Computed values

formula & space group & method & remark & total magnetic moment per atom [μB per atom] & measured \\
\hline
Mo4SiP & P4/mcc & r2SCAN & - & 0.0 & - \\
Hf2Ti4CN & Immm & r2SCAN & - & 0.0 & - \\
NaCl-type DySb & - & r²SCAN+rVV10 & 4f moments left out & 0.0 & saturation moment per atom = 5 μB (tetragonally distorted rocksalt, field-induced ferromagnetic, single crystal, 1.8 K, magnetisation) \\
BaFeAsH & P4/nmm & r2SCAN & - & 0.0 & - \\
BaSrCo2O5 & P4/mbm & PBE+U & - & 0.0 & - \\
PdTl3I & Pm-3m & r²SCAN+rVV10 & - & 0.0 & - \\
CaLu2MgO5 & Cmcm & PBE & - & 0.0 & - \\
Ra2IBrF2 & P21/m & r2SCAN & - & 0.0 & - \\
CsLi(N3)(OH) & Pnma & r2SCAN & - & 0.0 & - \\
I2O3 & Cmcm & r²SCAN+rVV10 & - & 0.0 & - \\
RbBe2F5 & C2 & r2SCAN & - & 0.0 & - \\
AgSnSe2 & R-3m & r2SCAN & - & 0.0 & - \\
NiTa4Te4 & P4/mcc & r²SCAN+rVV10 & the magnetic order is undecided & 0.0 & - \\
LiGaO2 & Pna21 & r2SCAN & - & 0.0 & - \\
β-BiI & C2/m & rev-vdW-DF2 & - & 0.0 & - \\
FeCo5Si2 & P4/mmm & r2SCAN & - & 1.2 & - \\